Simulation summary

1. Cu2CrSiSe4 (space group No. 42): r2SCAN meta-GGA unit cell dimension a 8.108 Å, b lattice parameter 8.109 Å, unit-cell edge length c 10.47 Å, crystal density 5.048 g/cm^3, mean nearest-neighbour (NN) spacing 2.353 Å, average bond length from Cr to its 4 closest atoms 2.545 Å
2. H (space group Pa-3): HSE06+D3 (remark: doubtful: two programs disagree under rVV10) unit cell dimension a 4.395 Å
3. Al3PAsSb (space group P3m1), S substituting for As (site 1 of 2), 1 in 8: r2SCAN meta-GGA unit cell dimension a 4.081 Å, unit-cell edge length c 19.95 Å, mean distance between the dopant and its 4 nearest neighbours 2.484 Å, relative variation of the volume per atom -0.609 %
4. V11Co (space group No. 71), +1.2% uniaxial strain along [001]: r2SCAN meta-GGA unit cell dimension a 4.208 Å, b lattice parameter 5.909 Å, unit-cell edge length c 12.46 Å, crystal density 6.641 g/cm^3, mean nearest-neighbour (NN) spacing 2.535 Å, shortest bond length from V to its first coordination sphere 2.531 Å
5. PtSbS (space group P213), Br substituting for S, 1 in 8: r2SCAN meta-GGA unit cell dimension a 6.290 Å, mean distance between the dopant and its 4 nearest neighbours 2.751 Å, relative variation of the volume per atom 2.274 %
6. Ta2NiAs (space group No. 11): r2SCAN meta-GGA unit cell dimension a 5.121 Å, b lattice parameter 3.581 Å, unit-cell edge length c 7.052 Å, crystal density 13.54 g/cm^3, mean nearest-neighbour (NN) spacing 2.435 Å, conventional unit cell angle β 109.9 deg
7. Ba4Au3 (space group No. 2): r2SCAN meta-GGA unit cell dimension a 4.779 Å, b lattice parameter 8.173 Å, unit-cell edge length c 8.931 Å
8. Ir4PdAuZn6 (space group No. 139), -1% uniaxial strain along [001]: r2SCAN meta-GGA unit cell dimension a 4.325 Å, unit-cell edge length c 17.77 Å, crystal density 14.63 g/cm^3, mean nearest-neighbour (NN) spacing 2.598 Å, shortest bond length from Au to its first coordination sphere 2.673 Å, largest Au–ligand distance in the first coordination shell 3.058 Å
9. Sn3Ge2 (space group No. 44): r2SCAN meta-GGA unit cell dimension a 4.392 Å, b lattice parameter 22.05 Å, unit-cell edge length c 6.188 Å, crystal density 5.557 g/cm^3, mean nearest-neighbour (NN) spacing 2.626 Å, shortest bond length from Sn to its first coordination sphere 2.654 Å
10. Bi2Ge3O9 (space group No. 176), hydrogen substitutional on oxygen (next to 1 Ge), 1 in 18: HSE06 hybrid DFT unit cell dimension a 7.149 Å, unit-cell edge length c 10.17 Å, d_avg (doped site to nearest atom) 1.537 Å, relative variation of the volume per atom 3.262 %
11. W2MoVTe8 (space group No. 156), -1.5% biaxial strain in the (0001) plane: r2SCAN+rVV10 unit cell dimension a 3.507 Å, unit-cell edge length c 28.56 Å, crystal density 8.383 g/cm^3, mean nearest-neighbour (NN) spacing 2.710 Å, shortest bond length from Mo to its first coordination sphere 2.716 Å, largest Mo–ligand distance in the first coordination shell 2.717 Å
12. Ca2ZnO3 (space group No. 36), sulfur substitutional on oxygen (4-fold site), 1 in 24: r2SCAN meta-GGA unit cell dimension a 11.21 Å, b lattice parameter 6.641 Å, unit-cell edge length c 4.822 Å, relative variation of the volume per atom 1.958 %
13. orthorhombic lanthanum tantalate, gold substitutional on tantalum, 1 in 4: HSE06 hybrid DFT unit cell dimension a 3.907 Å, b lattice parameter 14.66 Å, unit-cell edge length c 5.612 Å, mean distance between the dopant and its 6 nearest neighbours 1.986 Å, relative variation of the volume per atom -2.244 %
14. Sn2GeSi7 (space group Imm2): r2SCAN meta-GGA unit cell dimension a 4.003 Å, b lattice parameter 4.011 Å, unit-cell edge length c 28.58 Å, crystal density 3.666 g/cm^3, mean nearest-neighbour (NN) spacing 2.425 Å
15. hexagonal yttrium disilicide, -2% uniaxial strain along [0001]: r2SCAN meta-GGA unit cell dimension a 4.097 Å, unit-cell edge length c 3.902 Å, crystal density 4.247 g/cm^3, mean nearest-neighbour (NN) spacing 2.599 Å, shortest bond length from Y to its first coordination sphere 3.066 Å, largest Y–ligand distance in the first coordination shell 3.066 Å; vs measured: unstrained YSi2 (P6/mmm): a = 3.83, c = 4.14 Å (diffraction); unstrained YSi2 (hexagonal, P6/mmm): density 4.265 g/cm³ (X-ray)
16. rock-salt NaBr (space group Fm-3m): r2SCAN meta-GGA unit cell dimension a 5.932 Å, crystal density 3.274 g/cm^3, mean nearest-neighbour (NN) spacing 2.966 Å, shortest bond length from Na to its first coordination sphere 2.966 Å, largest Na–ligand distance in the first coordination shell 2.966 Å; vs measured: a = 5.9 Å (fcc, 0 K, extrapolated from room temperature to static limit, zero-point motion removed), density 3.2 g/cm³ (NaCl structure)